Reported measurements

formula, source, unit cell volume [Å³]
"Mg3Gd (BiF3 type, Fm-3m, Z = 4)", experimental, 393.2
"YbVO4 (I41/amd, 24 atoms per cell, powder)", experimental, 309.9
"Na2GaNiF7 (Imma, 44 atoms per cell, powder)", experimental, 546.2
"FeAgO2 (R-3m, hexagonal axes, Z = 3, diffraction)", experimental, 148.7
"MgS (cF8, Fm-3m, Z = 4)", experimental, 139.8
"LaSb3Pd (Pbcm, Z = 8, 298 K, diffraction)", experimental, 1025
"PdO (tetragonal, P42/mmc, 4 atoms per cell, 1971 measurement)", experimental, 49.43
"NbTe4 (tetragonal, P4/mcc, 10 atoms per cell, subcell of a 2a x 2b x 3c supercell)", experimental, 287.9